First-principles data

Q: What does HSE give for Ag3B6O10I (No. 160)?
A: The theoretical min. direct gap is 4.24 eV.

Q: What does HSE give for CaPbF6 (R-3)?
A: The theoretical min. direct gap is 5.86 eV and the bandgap calculated with spin–orbit coupling (SOC) is 5.82 eV.

Task: estimate the HSE result for CsAgCl2 (No. 63).
Answer: theoretical min. direct gap 4.24 eV

Task: estimate the GGA-PBE result for KHf2N3 (No. 139).
Answer: theoretical min. direct gap 1.46 eV

Q: What does rev-vdW-DF2 give for RbNbOI4 (No. 5)?
A: The theoretical min. direct gap is 0.71 eV.

Task: estimate the r²SCAN result for Na2CrMn3As3 (C2/c).
Answer: theoretical min. direct gap 0.60 eV

Q: What does r2SCAN+rVV10 give for CsPd2Br6Cl3 (No. 187)?
A: The theoretical min. direct gap is 0.72 eV.

Q: What does r2SCANh give for half-Heusler YPtSb?
A: The theoretical min. direct gap is 0.93 eV and the density is 9.51 g/cm3.
Measurements on it find a band gap of 0.16 eV (high-temperature resistivity).

Q: What does r²SCAN give for Rb2CaHf3O8 (No. 166)?
A: The theoretical min. direct gap is 4.84 eV.

Task: estimate the HSE result for BaThP2 (No. 166).
Answer: theoretical min. direct gap 0.99 eV and density 6.03 g/cm3

Q: What does HSE give for PtSnI6 (No. 146)?
A: The theoretical min. direct gap is 1.30 eV.

Q: What does HSE give for NaRaP (No. 194)?
A: The theoretical min. direct gap is 1.42 eV.

Task: estimate the HSE result for K2AgAsCl6 (Fm-3m).
Answer: theoretical min. direct gap 3.27 eV, density 2.84 g/cm3 and energy relative to competing phases 48 meV atom⁻¹

Task: estimate the HSE result for Na2CuP (No. 194).
Answer: theoretical min. direct gap 0.51 eV and density 3.16 g/cm3

Task: estimate the HSEsol result for ordered Mg0.6Hg0.4Se (No. 119).
Answer: theoretical min. direct gap 1.39 eV, density 5.37 g/cm3 and energy relative to competing phases 24 meV atom⁻¹

Task: estimate the HSE result for K2NbO3F (No. 107).
Answer: theoretical min. direct gap 3.99 eV